At the Boltzmann equation in PET-MAD, on a structure that the potential relaxed and DFT didn't level, AgInTe2 [I-42d] (temperature: 300) shows a share of the lattice thermal conductivity that is tunnelling between modes at 300 K by the Boltzmann equation in a learned potential of 5.23 %, a share of the heat-carrying phonons' scattering that is by four-phonon collisions at 300 K by the Boltzmann equation in a learned potential of 30.2 %, a free path beyond which half of the heat is carried at 300 K by the Boltzmann equation in a learned potential of 109.6 nm, a lattice thermal conductivity along a at 300 K by the Boltzmann equation in a learned potential of 1.72 W/(m K), a lattice thermal conductivity along b at 300 K by the Boltzmann equation in a learned potential of 1.72 W/(m K) and a lattice thermal conductivity along c at 300 K by the Boltzmann equation in a learned potential of 1.78 W/(m K). In the lab, AgInTe2 (I-42d) shows a thermal conductivity of 2.05 W/(m K) (polycrystal, 295 K, laser flash) and a thermal conductivity of 1.55 W/(m K) (chalcopyrite).
According to Boltzmann equation in PET-MAD, on a structure that the potential relaxed and DFT didn't, ZnAl2Te4 [I-4] (temperature: 300, grain: 20) has a share of the lattice thermal conductivity that is tunnelling between modes at 300 K by the Boltzmann equation in a learned potential of 1.00 %, a share of the heat-carrying phonons' scattering that is by four-phonon collisions at 300 K by the Boltzmann equation in a learned potential of 7.0 %, a free path beyond which half of the heat is carried at 300 K by the Boltzmann equation in a learned potential of 109.3 nm, a lattice thermal conductivity along a at 300 K by the Boltzmann equation in a learned potential of 6.47 W/(m K), a lattice thermal conductivity along b at 300 K by the Boltzmann equation in a learned potential of 6.47 W/(m K) and a lattice thermal conductivity along c at 300 K by the Boltzmann equation in a learned potential of 7.12 W/(m K).
According to Boltzmann equation in PET-MAD, on a structure that the potential relaxed and DFT didn't, CaCu3O4 [Pm-3n] (temperature: 300) has a share of the lattice thermal conductivity that is tunnelling between modes at 300 K by the Boltzmann equation in a learned potential of 5.48 %, a share of the heat-carrying phonons' scattering that is by four-phonon collisions at 300 K by the Boltzmann equation in a learned potential of 4.5 %, a free path beyond which half of the heat is carried at 300 K by the Boltzmann equation in a learned potential of 32.3 nm, a lattice thermal conductivity along a at 300 K by the Boltzmann equation in a learned potential of 11.51 W/(m K), a lattice thermal conductivity along b at 300 K by the Boltzmann equation in a learned potential of 11.51 W/(m K) and a lattice thermal conductivity along c at 300 K by the Boltzmann equation in a learned potential of 11.51 W/(m K).